Formula  Space group  Case  observed  Theory  Result
Ni₆SnSe₂  I-4m2  -  -  r²SCAN+rVV10, from the optical spectrum  intraband plasma energy ħω_p 3.50 eV
rutile IrO₂  -  +2.4% equibiaxial strain in (001)  unstrained IrO2 (P42/mnm): volume = 10.68 Å³/atom (diffraction)  GGA-PBEsol  V/N 10.8 Å^3/atom
InAs  -  -  band gap = 0.36 eV (zinc blende)  HSE06  computed energy band gap 0.22 eV
ordered Ga₀.₅Al₀.₅N  R-3m  -  -  HSE06@PBE  computed energy band gap 3.61 eV
Mn₂O₃  C2/c  -  Mn2O3 (bixbyite, Ia-3): density = 5.1 g/cm³  r²SCAN+U  crystal density 5.05 g/cm^3; ΔE vs. competing phases 35 meV atom⁻¹
Y₂TiAl₃  R-3m  -  -  r²SCAN  net magnetization 0.00 μB/atom
cubic perovskite BaPaO₃  -  -  -  r²SCAN  net magnetization 0.00 μB/atom
Ti6CuGe  Pm-3  -  -  r²SCAN  V/N 15.6 Å^3/atom
MgCuGe  P4/nmm  -  -  r²SCAN  crystal density 5.45 g/cm^3; ΔE vs. competing phases 7 meV atom⁻¹; cohesive energy (E_coh) 3.35 eV per atom; DOS(EF) 0.28 per eV per atom
KCuP₃  Cmmm  -  -  r²SCAN  formation energy per atom -0.24 eV per atom
cubic CaSiO3 perovskite  Pm-3m  -  CaSiO3 (P-1): volume = 13.36 Å³/atom (diffraction)  HSE06  V/N 9.1 Å^3/atom
NiBi₆Br  C2/m  spin-unpolarized  -  r²SCAN+rVV10  V/N 31.8 Å^3/atom
Pt  Fm-3m  at 5 GPa  Pt (Fm-3m) at ambient pressure: bulk modulus = 278.3 GPa (298 K, isothermal)  PET-OMAD-S (machine-learned potential)  bulk modulus B0 292 GPa
SnAsBr  P21/m  -  -  r²SCAN+rVV10  V/N 27.5 Å^3/atom
Nb₂CdC  R-3m  -  -  PBEsol with the coupling to phonons  Sommerfeld constant γ 6.98 mJ/(mol K²)
BaTeO₃  P2₁/m  -  -  r²SCAN, of the electrons alone, at long wavelengths  refr. index 1.910; birefringence magnitude 0.155
Ni₃Pb  Pm-3m  -  -  GGA-PBEsol  bulk modulus B0 169 GPa
K₂LiGaF₆  Fm-3m  -  -  r²SCAN  crystal density 3.59 g/cm^3; ΔE vs. competing phases -33 meV atom⁻¹; cohesive energy (E_coh) 4.26 eV per atom
ScC₂  P6/mmm  cell parameters taken from ScB₂  -  r²SCAN  electronic DOS in a window of about ±0.2 eV centered on the Fermi energy 0.464 states/eV per atom; ⟨vF⟩ 6.295 10⁵ m/s; intraband plasma frequency ωp (isotropic average) 7.685 eV; ħω_p,ab 8.507 eV; Drude plasma energy ħω_p along the c axis 5.697 eV; direction-averaged resistivity scaling figure of merit (ρ0λ) 6.083 10⁻¹⁶ Ω m²
BaAlSi  P-6m2  -  -  r²SCAN  V/N 27.9 Å^3/atom
Sc₂ON  P4/mmm  -  -  GGA-PBEsol  electron-phonon resistivity at 300 K 11.2 μΩ-cm
MoCrB  Fmmm  wavelength: 250, thickness: 10  -  GGA-PBEsol  CIELAB b* 1; chroma C* 2; solar absorptance of a flat surface 38 %; light transmittance τv of a layer of thickness 10 nm under daylight illumination 16 %; energy width of the hyperbolic regime 0.00 eV; reflectance difference between polarizations at 250 nm 4 points
ordered Cs₀.₇₅K₀.₂₅H  Pm-3m  -  -  PET-OMAD-S (machine-learned potential)  G_Hill 7.82 GPa; polycrystalline Young's modulus (Hill) 19.49 GPa; maximum zone-centre vibrational frequency of the computational cell 641.4 cm^-1; Poisson's ratio νH in the Hill approximation 0.246; longitudinal acoustic velocity (polycrystalline average) 2.700 km s⁻¹; isotropic aggregate VS 1.566 km s⁻¹
RbKSiF6  F-43m  -  -  r²SCAN  static dielectric constant 5.2